Computed values

| compound | space group | functional | atomic volume [Å³/atom] | expt. |
|---|---|---|---|---|
| orthorhombic MgGeN2 | Pna21 | DFT (r2SCAN) | 11.7 | - |
| AlB2-type ZrB2 | P6/mmm | DFT-PBE | 10.2 | volume = 10.18 Å³/atom (diffraction) |